Simulation summary

- Co₃Fe (space group No. 62): r²SCAN site moments (Fe) 2.95 μB
- vanadium(IV) sulfide (space group No. 186): r²SCAN+rVV10 site moments (V) 1.05 μB
- MnSn2F6 (space group C2/c): r²SCAN+U site moments (Mn) 4.19 μB
- PuIn₂KBr₆ (space group No. 146): r²SCAN+rVV10 site moments (Pu) 4.80 μB
- Ni₅CrAs (space group No. 123): r²SCAN site moments (Cr) 2.66 μB
- PuOBr₂ (space group No. 71): r²SCAN+rVV10 site moments (Pu) 3.45 μB, site moments (O) -0.12 μB, site moments (Br) -0.04 μB
- NpIn₃Cl₇ (space group No. 8): r²SCAN+U site moments (Np) 2.91 μB
- Ga₂Rh₄NiCr (space group No. 123): r²SCAN site moments (Cr) 2.65 μB, site moments (Ni) 1.10 μB, site moments (Rh) 0.26 μB
- NbAgRbBr₆ (space group No. 163): r²SCAN+rVV10 site moments (Nb) 0.71 μB
- ScY (space group No. 62): r²SCAN site moments (Y) 0.31 μB, site moments (Sc) 0.53 μB
- CoFe₄ (space group No. 166): r²SCAN site moments (Co) 1.93 μB
- Lu₂EuPo₄ (space group No. 10): r²SCAN+rVV10 site moments (Eu) 6.91 μB
- Co2Si (space group Pnma): r²SCAN site moments (Si) -0.05 μB
- PdFe₃Ti₄ (space group No. 123): r²SCAN site moments (Ti) -0.70 μB, site moments (Pd) 0.09 μB
- Pa₂RhLi₃Se₆ (space group No. 12): r²SCAN site moments (Rh) 0.17 μB, site moments (Pa) 0.74 μB
- InCu₂F₆ (space group No. 12): r²SCAN site moments (Cu) 0.43 μB
- Ni2Pd3Pt2 (space group C2/m): r²SCAN site moments (Ni) 1.16 μB, site moments (Pt) 0.39 μB
- In₂ZnY₆ (space group No. 189): r²SCAN site moments (Zn) -0.06 μB, site moments (In) -0.08 μB
- SnCo₅Mn₂B₂ (space group No. 127): r²SCAN site moments (Mn) 3.62 μB, site moments (Sn) -0.04 μB, site moments (B) -0.12 μB
- PdCoLa₄ (space group No. 15): r²SCAN site moments (Co) 0.75 μB
- AuMn₂Se₄ (space group No. 227): r²SCAN site moments (Au) -0.13 μB, site moments (Mn) 3.78 μB, site moments (Se) -0.16 μB
- NbZrO₄ (space group No. 109): r²SCAN site moments (Zr) 0.04 μB, site moments (Nb) 0.47 μB
- Mn₄CeS₈ (space group No. 166): r²SCAN site moments (Ce) 0.58 μB
- RhCoZr₆ (space group No. 139): r²SCAN site moments (Co) 1.59 μB, site moments (Rh) 0.17 μB
- K4BiNp3S8 (space group R-3m): r²SCAN+rVV10 site moments (Np) 3.67 μB
- CaFe3Ti4O12 (space group Im-3): r²SCAN+U site moments (Fe) 3.42 μB, site moments (Ti) 0.03 μB, site moments (O) 0.04 μB [expt.: ordered moment = 3.78 μB (for Fe, 1.5 K, neutron powder diffraction)]
- Al2PuBr8 (space group C2/c): r²SCAN+rVV10 site moments (Pu) 5.56 μB
- AmBrCl (space group No. 62): r²SCAN+rVV10 site moments (Am) 6.58 μB
- TiNpAcO₆ (space group No. 149): r²SCAN site moments (Np) 1.79 μB, site moments (O) -0.03 μB
- NiCo₃Ti₂ (space group No. 166): r²SCAN site moments (Ti) -0.67 μB, site moments (Co) 1.60 μB, site moments (Ni) 0.07 μB
- AlCr5Se8 (space group F-43m): r²SCAN site moments (Al) 0.03 μB
- Fe3Rh4Al (space group Pmmm): r²SCAN site moments (Al) -0.04 μB